First-principles data

1. Y3Ir2AuZn3 (P-62m): r2SCAN (remark: metallic, and in good metals electrons carry most of the heat) bulk/shear modulus ratio 2.78, speed of sound (longitudinal) 4.04 km s⁻¹, transverse sound velocity 1.99 km s⁻¹, average acoustic velocity 2.23 km s⁻¹, TD 248 K, κph,min 0.62 W/m-K
2. VSi2 (I4/mmm): r2SCAN volume 12.6 A^3/atom [experimental value: VSi2 (P6422): volume = 12.82 Å³/atom (diffraction)]